First-principles data

When InBr (Cmcm) is measured, the band gap is 2.13 eV (an indirect exciton gap, at 2 K, by wavelength-modulated absorption, on a single crystal). revTPSS gives orthorhombic indium(I) bromide (#63) a theoretical band-gap energy of 0.9 eV. r²SCAN gives Fe substituting for Ga at the Au(001)/β-Ga2O3(100) interface (2.83×10¹⁴ atoms/cm²) (remark: an idealized interface; this method failed its lab check on Si and Ge) an E_seg from bulk β-Ga2O3 of -0.23 eV and a ΔSBH for electrons (doped − undoped) of 0.31 eV. r²SCAN+rVV10 gives monoclinic Rb2BaHg2Se4 (#12) an average Bader charge of Rb of 0.81 e, an average Bader charge of Ba of 1.42 e, an average Bader charge of Hg of 0.30 e and an average Bader charge of Se of -0.91 e. r²SCAN gives Ag2AuSn2 (P-1) a DOS at the Fermi level (SOC included) of 0.32 per eV per atom. GGA-PBEsol gives In substituting for Pb in FrPbF3 (Pm-3m) (1 in 7) a net spin magnetization integrated over the cell of 1 Bohr magnetons and a largest local spin magnetic moment μ_spin of 0.233 Bohr magnetons. r²SCAN predicts that orthorhombic LiPaTiS4 (#74) has a spontaneous magnetization of 0.15 T and a spin polarization at the Fermi level of 100 %. r²SCAN with HSE06 band edges predicts that a Ca-on-Na antisite (CaNa) in devitrite (Na2Ca3Si6O16) (2i site at (0.1, 0.37, 0.02), under the growth conditions most favorable for the defect) has a defect formation energy at mid-gap of -0.80 eV. r²SCAN gives orthorhombic Sc3Ni4Ge2Si2 (#71) a theoretical band-gap energy of 0.0 eV.